Simulation summary

compound, symmetry, case, method, remark, result, measured
PbLu4Se3, No. 139, (100) face, r2SCAN+rVV10, -, work function Φ 3.26 eV, -
PaHSeBr, No. 160, -, r2SCAN+rVV10, -, theoretical energy gap 0.00 eV, -
HfBe, Cmcm, -, r2SCAN, -, magnetization M 0.15 Bohr magnetons per atom, -
GdAtCl2, No. 12, -, r2SCAN+rVV10, -, valence-band hole effective mass at an angle of 3° to c 2.8 m_0; mh* (3° from a*) 7.9 m_0; hole eff. mass (b direction) 33 m_0, -
Pt(111)/LaAlO3(10−14) (rhombohedral perovskite structure) interface, -, -, r2SCAN+rVV10, this method failed a lab check: a work of adhesion's change between two substrates, ideal work of separation 1.36 J m-2; work of adhesion (capped at twice the metal surface energy) 1.36 J m-2; contact angle θ 111 degrees, -
MgRuPtSn, Pmmm, -, r2SCAN, -, volume per atom 16.0 Å^3/atom, -
Mn3Co4Ga, No. 139, -, r2SCAN, -, reflectance at 450 nm 54 %; reflectance at 550 nm 52 %; reflectance at 633 nm 47 %; reflectance at 650 nm 45 %, -
Th7Rh3, No. 186, -, r2SCAN, -, magnetization M 0.00 Bohr magnetons per atom, -
beta-Ga2Se3, Cc, -, r2SCAN, -, bulk modulus B0 35 GPa, "bulk modulus = 51 GPa (powder, high-pressure X-ray diffraction)"
Ge3Sn4C5, No. 156, -, OFR2, doubtful: it includes the strain energy of another functional's geometry, formation enthalpy 0.79 eV/atom, -
ThZr5Ni2, Cm, -, r2SCAN, -, formation enthalpy -0.18 eV/atom, -
PtRh3Al4, No. 229, -, PBEsol, doubtful: the cell is unstable against strain in DFT, elastic stiffness coefficient c11 169.5 GPa; elastic stiffness coefficient c12 229.6 GPa; elastic stiffness coefficient c44 113.1 GPa, -
SrMgPd2Al, No. 119, -, r2SCAN, -, ρ × λ (worst axis) 17.9 ×10⁻¹⁶ Ω m², -
CsCl-type YZn, -, -, r2SCAN, -, elastic constant C11 99.6 GPa; elastic constant C12 48.7 GPa; elastic constant C44 48.9 GPa, "C11 = 94 GPa, C12 = 46.5 GPa (single crystal, single-crystal measurement), C44 = 47.3 GPa (single crystal, single-crystal measurement)"
Zr2TiSe4, C2/m, -, r2SCAN, -, maximum spin moment within an atomic sphere 0.97 μB, -
ordered Hf0.5Ti0.5Mn, No. 123, -, r2SCAN, -, modulus of the titanium nuclear quadrupole coupling e²Qq/h 7.88 MHz; highest-frequency Ti NQR line 1.69 MHz; manganese electric field gradient (Vzz) 0.06 ×10²¹ V/m²; quadrupole asymmetry parameter for manganese 0.00; modulus of the manganese nuclear quadrupole coupling e²Qq/h 0.480 MHz; highest-frequency Mn NQR line 0.144 MHz, -
melt-quenched amorphous Si0.66Zr0.19La0.15OxNy (N/(N+O) = 0.35), -, -, r2SCAN+rVV10, a learned potential made the glass, Cahill-Pohl lower limit to the thermal conductivity at 300 K 1.1 W/m-K; glass-limit thermal conductivity from Cahill's formula for T ≫ ΘD 1.3 W/m-K; longitudinal elastic wave speed 6.17 km/s; transverse sound velocity 3.43 km/s, -
Nb3Si2, No. 127, -, r2SCAN, -, superconducting energy gap 0.78 meV; relative spread of the superconducting gap 39 %; λL 62 nm; superconducting coherence length 63 nm; γ (with electron-phonon mass enhancement) 13 mJ/(K² mol of formula units); N(EF) for both spins 0.66 per eV per atom, -
Cu2Cr3TiS8, No. 166, -, r2SCAN, -, bulk modulus B0 96 GPa, -
V3CrIr4, Cmmm, -, r2SCAN, -, n(V 3d) per atom summed over filled states 3.8; normalized first moment of the occupied V 3d projected density of states about EF -2.40 eV; n(Cr 3d) per atom summed over filled states 5.0; normalized first moment of the occupied Cr 3d projected density of states about EF -2.19 eV; n(Ir 5d) per atom summed over filled states 7.9; normalized first moment of the occupied Ir 5d projected density of states about EF -3.59 eV, -
SrCr2F6, No. 12, at 300 K, r2SCAN+U, -, size of cubic forces relative to harmonic forces in per cent for classical thermal motion 23; four-phonon share of heat-carrying phonon scattering in per cent 17; percentage of lattice thermal conductivity from wave-like tunnelling 23, -
Ba2Mg3AuSn4, No. 115, -, r2SCAN, -, Ba 5d PDOS at EF (states/eV/Ba atom) 0.28; Au 5d PDOS at EF (states/eV/Au atom) 0.16; Sn 5s PDOS at EF (states/eV/Sn atom) 0.027; Sn 5p PDOS at EF (states/eV/Sn atom) 0.51, -
CrNiO3, No. 148, -, PBEsol, without LO-TO splitting, highest phonon wavenumber at q = 0 (without LO–TO splitting) 625 cm⁻¹, -
In2AlBAs4, No. 38, +2.25% biaxial strain in the (001) plane, MACE-MPA-0+D3(BJ) (machine-learned potential), -, lowest zone-center optical phonon frequency (negative if imaginary) 51.97 cm⁻¹, -